Within DFT (r2SCAN), a H2MnOCl2(100) slab in Pnma (13.3 Å thin film) (remark: doubtful: the result may have an error that comes from the set-up or the analysis) is found to have a largest spin moment on one atom of 4.380 μB.

Within DFT (r2SCAN), MnTe in P63/mmc (under biaxial strain of +1% in the (0001) plane) is found to have a largest spin moment on one atom of 4.148 μB. Experimentally, unstrained MnTe (P63/mmc) has an ordered moment of 4.62 μB (single crystal, for Mn, 2 K, single-crystal neutron diffraction).